DFT results

r2SCAN shifted to the HSE06 gap with spin–orbit coupling gives RbSrBiCl6 (P-31c, trigonal) a refractive index at long wavelengths of 1.77, an electronic permittivity of 3.15, a refractive index at 589 nm of 1.83, a birefringence at long wavelengths of 0.024, a birefringence at 589 nm of 0.026 and a Abbe number of 17.
r2SCAN+rVV10 shifted to the HSE06 gap gives TeO2 (C2/c, monoclinic) a refractive index at long wavelengths of 2.12, an electronic permittivity of 4.51, a refractive index at 589 nm of 2.19, a birefringence at long wavelengths of 0.317, a birefringence at 589 nm of 0.357 and a Abbe number of 24. As measured, TeO2 (alpha, tetragonal paratellurite, P41212) has an electronic permittivity of 5.38 (single crystal, along c, 300 K, FT-IR reflectance). As measured, TeO2 (phase not stated) has a refractive index of 2.26 (at 633 nm, circularly polarised light). As measured, TeO2 (tellurite, Pbca) has a size of the birefringence of 0.35 (single crystal, at 671 nm).
r2SCAN shifted to the HSE06 gap gives m-Ag2Mo2O7 a refractive index at long wavelengths of 2.35, an electronic permittivity of 5.51, a refractive index at 589 nm of 2.48, a birefringence at long wavelengths of 0.030, a birefringence at 589 nm of 0.046 and a Abbe number of 12.
r2SCAN+U+rVV10 shifted to the HSE06 gap gives CaMnInBr5 (C2/c, monoclinic) a refractive index at long wavelengths of 1.89, an electronic permittivity of 3.59, a refractive index at 589 nm of 1.95, a birefringence at long wavelengths of 0.047, a birefringence at 589 nm of 0.053 and a Abbe number of 21.
r2SCAN shifted to the HSE06 gap gives Rb3BeF5 (I4/mcm) a refractive index at long wavelengths of 1.43, an electronic permittivity of 2.04, a refractive index at 589 nm of 1.43, a birefringence at long wavelengths of 0.001, a birefringence at 589 nm of 0.001 and a Abbe number of 110.
r2SCAN shifted to the HSE06 gap gives spinel Tm2CdS4 (remark: 4f levels left out) a refractive index at long wavelengths of 2.33, an electronic permittivity of 5.42, a refractive index at 589 nm of 2.48, an onset of direct absorption at 1 per μm of 2.42 eV, a calculated onset above band gap of 0.28 eV and an onset of direct absorption at 10 per μm of 3.95 eV.
r2SCAN+rVV10 shifted to the HSE06 gap predicts that C19H15N3OS (P21, monoclinic) has a refractive index at long wavelengths of 1.85, an electronic permittivity of 3.44, a refractive index at 589 nm of 1.94, a birefringence at long wavelengths of 0.242, a birefringence at 589 nm of 0.342 and a Abbe number of 11.
r2SCAN shifted to the HSE06 gap gives CsK3Mg2Sn2 (Pm, monoclinic) a refractive index at long wavelengths of 3.30, an electronic permittivity of 10.9, a refractive index at 589 nm of 3.58, a birefringence at long wavelengths of 0.685, a birefringence at 589 nm of 1.588 and an onset of direct absorption at 1 per μm of 0.82 eV.